Computed values

crystal & symmetry & system & expt. & method & remark & result \\
\hline
CaCd$_2$Ge$_2$ & I4/mmm & - & - & r2SCAN meta-GGA & - & hyperbolic window width ΔE 0.00 eV; chroma √(a*² + b*²) 3; CIELAB lightness 77; a* (CIE 1976 L*a*b*) -2; yellowness (b*) -3; lowest plasma energy ħω_p over all polarisations 4.05 eV \\
CuF$_4$Mn & P$\bar{1}$ & - & - & r2SCAN meta-GGA & - & ΔH$_f$ -2.36 eV per atom \\
Nb$_3$W$_5$ & R32 & - & - & PET-OMat-S (machine-learned potential) & - & wavenumber of the lowest-lying optical phonon at the Brillouin zone centre (negative if imaginary) 98.38 cm^-1 \\
NaO$_8$S$_2$Sc & P3 & - & - & r2SCAN+rVV10 & - & static dielectric constant κ 7.4 \\
B$_4$CeCr & Cmmm & - & - & r2SCAN meta-GGA & - & density 6.35 g/cm³; ΔE vs. competing phases -14 meV per atom; energy of cohesion 5.96 eV per atom; density of states at the Fermi level 0.62 per eV per atom \\
Sc2Ti2ON3 & R-3m & - & - & DFT (PBEsol) & - & bulk resistivity at room temperature 21.8 micro-ohm cm \\
CeO$_6$Th$_2$ & P$\bar{3}$m1 & temperature: 2400 & - & PET-OMat & - & mean CLTE, 300 K to 2400 K (MD, universal potential) 17.0 10⁻⁶/K \\
Pb3AsSe2 & P-3m1 & - & - & r2SCAN meta-GGA & - & density 8.35 g/cm³; ΔE vs. competing phases 86 meV per atom; energy of cohesion 3.13 eV per atom; density of states at the Fermi level 0.56 per eV per atom \\
In$_2$O$_6$RbSb & R$\bar{3}$ & - & - & r2SCAN meta-GGA & - & density 4.91 g/cm³; energy of cohesion 4.28 eV per atom \\
CdMo$_6$S$_8$ & P$\bar{1}$ & - & - & r2SCAN meta-GGA & - & density 5.24 g/cm³; ΔE vs. competing phases 32 meV per atom; energy of cohesion 4.66 eV per atom; density of states at the Fermi level 0.15 per eV per atom \\
CuAu-ordered GaP$_{0.5}$As$_{0.5}$ & - & -3% biaxial strain parallel to (001) & - & DFT (PBEsol) & - & Hill shear modulus 48.14 GPa; Young's modulus E in the Hill approximation 122.7 GPa; second-order elastic constant C$_{11}$ 171.6 GPa; second-order elastic constant C$_{12}$ 35.98 GPa; second-order elastic constant C$_{13}$ 63.34 GPa \\
BeO$_5$SrW & C2/c & - & - & r2SCAN+U & - & ΔH$_f$ -2.75 eV per atom \\
Mo$_2$Ti & P$\bar{3}$m1 & - & - & DFT (PBEsol) & - & mean atomic volume 15.3 Å³ per atom \\
cubic K3Bi & Fm-3m & temperature: 300 & - & PET-OMAD, anharmonic (SCPH), static frequency at 300 K (on a structure that the potential relaxed and DFT didn't) & - & static frequency of the lowest Γ-point optical phonon at 300 K from SCPH with a machine-learned potential 53 cm^-1 \\
AlB2-type B$_2$Zr & P6/mmm & - & - & RPBE & - & c-axis resistivity–mean free path product 23.98 10⁻¹⁶ Ω m² \\
CdNi$_4$O$_8$Zn & I$\bar{4}$m2 & - & - & CHGNet 0.3.0 (machine-learned potential) & - & Debye characteristic temperature from elastic data 325.0 K \\
K2S & Fm-3m & at 8 GPa & - & DFT (PBEsol) & - & compression modulus 52 GPa \\
B1 CaS & - & pressure: 3 GPa & CaS (Fm-3m) at ambient pressure: smallest direct gap 5.3 eV & GW (G₀W₀@PBE) & - & calculated lowest direct bandgap 4.831 eV \\
Al$_3$AsP$_2$ & P3m1 & - & - & PET-OMAD-S (machine-learned potential) & without LO-TO splitting & highest Γ-point phonon frequency 429 cm^-1 \\
FeLa$_4$Mg$_3$Ni$_{16}$ & P$\bar{4}$3m & - & - & r2SCAN meta-GGA & - & ΔH$_f$ -0.18 eV per atom \\
Be$_2$Si$_2$Y & I4/mmm & - & - & r2SCAN meta-GGA & - & compression modulus 102 GPa \\
AlCu$_2$Ru & F$\bar{4}$3m & - & - & DFT (PBE) & - & ⟨v$_F$⟩ 4.874 10⁵ m/s \\
BH$_4$NaO$_4$ & I4$_1$/a & - & - & HSE06 hybrid DFT & - & calculated E$_g$^dir 7.80 eV \\
half-Heusler PtSbY & - & - & band gap 0.16 eV (high-temperature resistivity) & optB88-vdW & - & calculated band gap 0.40 eV \\
ScAlN2 & P-4m2 & -2.4% biaxial strain in the (001) plane & - & DFT (PBE) & without LO-TO splitting & highest Γ-point phonon frequency 672 cm^-1 \\
KLaO$_2$ & R$\bar{3}$m & start: r²SCAN & - & GW (G₀W₀@r2SCAN) & - & calculated band gap 5.85 eV \\
CrO$_3$Pb & R3c & - & - & r2SCAN+U+rVV10 & - & density 8.94 g/cm³; ΔE vs. competing phases 82 meV per atom; density of states at the Fermi level 0.25 per eV per atom \\
BInN$_2$ & P$\bar{4}$m2 & -2% biaxial strain parallel to (001) & - & GW (G₀W₀@PBE) & - & calculated lowest direct bandgap 1.437 eV \\
CsF$_3$Tl & Fm$\bar{3}$m & - & - & r2SCAN+rVV10 & - & density 6.12 g/cm³; energy of cohesion 3.63 eV per atom \\
MgO$_3$Zn$_2$ & I$\bar{4}$m2 & - & - & MS2 & - & directionally averaged hole effective mass (harmonic mean) 0.703 m_e \\
Lu2Rh3Ge & R-3m & - & - & r2SCAN meta-GGA & - & mean atomic volume 17.0 Å³ per atom \\
AcNbO$_6$Ra$_2$ & C2/m & - & - & r2SCANh & - & ΔH$_f$ -3.20 eV per atom \\